Simulation summary

TbRh3C in Pm-3m by r²SCAN -> stiffness matrix element C11 326 GPa, stiffness matrix element C12 158 GPa, stiffness matrix element C44 79.9 GPa
Cs4Zn2PbGe in Amm2 by r²SCAN -> V/N 41.9 Å3/atom
NbS in Pnma, no. 62 by r²SCAN -> niobium 4d density of states at the Fermi energy per eV per niobium atom 1.15, sulfur 3p density of states at the Fermi energy per eV per sulfur atom 0.084
Ge2NbNi4 in P4_2/mnm, no. 136 by r²SCAN -> bandwidth of hyperbolic dispersion 0.00 eV, avg. Im ε_inter for λ from 800 to 2500 nm 48
CuPd3Pt2 in P4/mmm, no. 123 by r²SCAN -> V/N 14.5 Å3/atom
Al3O3N in R-3m, N vacancy, in the growth that favours it most by r2SCAN with HSE06 band edges (remark: further charges may be stable) -> defect formation energy of the -3 charge state for EF at the valence band edge 21.52 eV
Cd3PtAu2 in P4/mmm by PET-OMAD-S (machine-learned potential) -> V/N 17.7 Å3/atom
FeMgO8Se2 in I-4m2, no. 119 by r2SCAN+U -> highest phonon frequency ω_max 963 cm-1, highest zone-center longitudinal optical phonon frequency 957 cm-1, average phonon wavenumber 386 cm-1, first-moment Debye temperature 741 K, maximum phonon gap width Δω_max 320 cm-1, zero-point energy 71.8 meV/atom
Hf2MgRh4Sn in R-3m, no. 166 by r²SCAN -> principal component of the electric field gradient at the magnesium site -0.20 ×10²¹ V/m², EFG asymmetry (Mg) 0.00, magnitude of the Mg quadrupole coupling constant 0.959 MHz, highest-frequency Mg NQR line 0.288 MHz, principal component of the electric field gradient at the hafnium site 1.31 ×10²¹ V/m², EFG asymmetry (Hf) 0.00
K2O4U in I4/mmm, no. 139 by r²SCAN -> V/N 17.8 Å3/atom; vs experimental value: volume 17.62 Å³/atom (diffraction)
LaO8RbTe2 in C2/c, no. 15 by r²SCAN -> average Bader volume per Rb atom 23.8 Å3, average Bader volume per La atom 18.2 Å3, average Bader volume per Te atom 8.9 Å3, average Bader volume per O atom 14.1 Å3
AgBiSe2 in P-3m1, no. 164 by r2SCAN+rVV10 -> average electron effective mass 0.19 mₑ
Br2HK in R-3m, no. 166, uniaxial ε_[1-100] = -3.6%, ε⊥ = 0 by HSE -> lowest optical phonon frequency at Γ (imaginary shown as negative) 53.92 cm-1
AlCa2Pt2Zn in Ibam, no. 72 by r²SCAN -> platinum 5d occupation number per atom 9.4, EF-referenced center of mass of the occupied Pt 5d partial DOS -3.46 eV, zinc 3d occupation number per atom 10, EF-referenced center of mass of the occupied Zn 3d partial DOS -7.43 eV, aluminum 3p occupation number per atom 2.4, EF-referenced center of mass of the occupied Al 3p partial DOS -3.91 eV
AgAlZr in P-6m2, no. 187, (11-20) surface plane, 11.2-Å-thick slab by GGA-PBEsol -> surface energy σ 1.74 J m⁻²
Ag3Au2 in Fdd2, no. 43 by GGA-PBEsol (remark: without LO-TO splitting) -> highest optical phonon frequency at Γ 171 cm-1
BiSb3Te6 in R3m, no. 160 by r2SCAN + SOC (remark: The undoped crystal's own electrons and holes change the coefficient by 10 μV/K or more up to 10¹⁹ per cm³ at 300 K, up to 10¹⁹ at 600 K and up to 10²⁰ at 900 K, and the second set's often at heavier doping and lower temperature too. Those values hang on the gap, and on giving electrons and holes the same relaxation time. r2SCAN usually makes a gap too narrow. HSE06 gives these bands a gap of 0.13 eV) -> undoped Seebeck coefficient α at 600 K (scattering rate ∝ DOS) -47 uV/K, undoped Seebeck coefficient α at 900 K (scattering rate ∝ DOS) -57 uV/K
AsCaPPd2 in I4/mmm, no. 139 by r²SCAN -> principal component of the electric field gradient at the calcium site 0.53 ×10²¹ V/m², EFG asymmetry (Ca) 0.00, magnitude of the Ca quadrupole coupling constant 0.520 MHz, highest-frequency Ca NQR line 0.111 MHz, principal component of the electric field gradient at the arsenic site -12.2 ×10²¹ V/m², EFG asymmetry (As) 0.00
CrPd9Zn2 in P4/mmm, no. 123 by r²SCAN -> largest sphere-integrated spin magnetic moment 3.35 μB
Ca2Ag2Si in Immm by r²SCAN -> absorptive part of the interband relative permittivity at 0.5 eV 20, absorptive part of the interband relative permittivity at 0.75 eV 20, absorptive part of the interband relative permittivity at 1 eV 19, absorptive part of the interband relative permittivity at 1.25 eV 25, absorptive part of the interband relative permittivity at 1.5 eV 35, absorptive part of the interband relative permittivity at 2 eV 23
HfMnNi6 in P6_3/mmc, no. 194 by r²SCAN -> V/N 11.9 Å3/atom
Pb2TeBr2 in R-3m by r2SCAN+rVV10 -> ρ_calc 6.696 g/cc, avg. NN distance rNN 3.089 angstrom, length of lattice vector a 4.502 angstrom, cell length c 29.74 angstrom, ⟨d⟩ from the Br site to its 3 NNs 3.050 angstrom
Ag2GaZn2 in C2/c, no. 15 by r²SCAN -> ΔHf 0.00 eV per atom
S5SbSe in P1, no. 1 by r2SCAN+rVV10 -> ρ_calc 3.03 g/cc, E_compound − E_competing phases 106 meV/atom, cohesive energy of the solid 2.99 eV per atom